First-principles data

compound	symmetry	system	lab value	theory	volume [Å³ per atom]
MgSb2SiTe6	P-1	-	-	r²SCAN+rVV10	31.5
wolframite-type MnMoO4	-	-	MnMoO4 (C2/m): volume = 14.23 Å³/atom (diffraction)	DFT (r2SCAN)	11.2
TiV2Rh9	P4/mmm	-	-	DFT (r2SCAN)	13.6
Ba2SrCaS4	P2/m	-	-	PET-OMAD-S (machine-learned potential)	28.1
NiAs-type AlAs	P63/mmc	-2% biaxial strain in the (0001) plane	unstrained AlAs (F-43m): volume = 22.67 Å³/atom (diffraction)	DFT (PBEsol)	17.7
TaW2C2	C2/m	-	-	HSE12s	11.7
YAg3Se3	R-3	-	-	DFT (r2SCAN)	23.8
thoreaulite (Ta2SnO6)	-	-	Ta2SnO6 (Cc): volume = 12.85 Å³/atom (diffraction)	DFT (PBEsol)	12.9
HfS	P63/mmc	-	-	DFT (PBEsol)	16.5
PtCu6Ag	P4/mmm	-	-	DFT (r2SCAN)	12.7
perovskite KCuF3	I4/mcm	-	volume = 13.49 Å³/atom (diffraction)	BLYP	14.8
TiFe6Si5	Immm	-	-	DFT (r2SCAN)	10.5
ordered Mg0.5Hg0.5S	R-3m	-	-	DFT (r2SCAN)	24.1
CdPb4Te5	I4/mmm	-	-	DFT-LDA	31.3
Hf2FePdP2	P-4m2	-	-	PET-OMat-S (machine-learned potential)	16.7
La4Al3InO4	I4mm	-	-	DFT (PBEsol)	22.1
Ag2Cu3AuI8	C2	-	-	DFT (PBEsol)	31.2
SnF2	Pbcn	-	SnF2 (P212121): volume = 18.11 Å³/atom (diffraction)	DFT (r2SCAN)	17.5
In2Ga2SbAs3	R3m	-	-	DFT-LDA	26.3
Lu3AlC3	Pnma	-	-	r²SCANh	14.4
Y3Sc5O4	C2	-	-	SevenNet-0 (machine-learned potential)	17.8
B20 RhGe	-	-	RhGe (Pnma): volume = 15.01 Å³/atom (diffraction)	DFT (r2SCAN)	14.8
AlGaTeSe2	Cm	-	-	PBEsol+D3(BJ)	23.5
Al7RuNbSi15O42(O2)3	P1	-	-	r²SCAN+rVV10	12.0
t-LaVO4	-	-	LaVO4 (P21/c): volume = 13.90 Å³/atom (293 K, diffraction)	DFT-LDA	14.5
TiVB2	Pmc2_1	-	-	DFT (r2SCAN)	9.8
TiSnPtSe6	P3m1	-	-	r²SCAN+D3(BJ)	23.2
AgCuZnPbSe4	I-4	-	-	DFT (r2SCAN)	25.5
La4Zn2Ga	R-3m	-	-	DFT (r2SCAN)	28.9
NiCuIn4	P4/mmm	-	-	HSE12s+SOC	20.3
Cu3AuS2	P1	-	-	DFT (r2SCAN)	17.5
Mg2Ge3O8	P63mc	-	-	DFT (r2SCAN)	10.3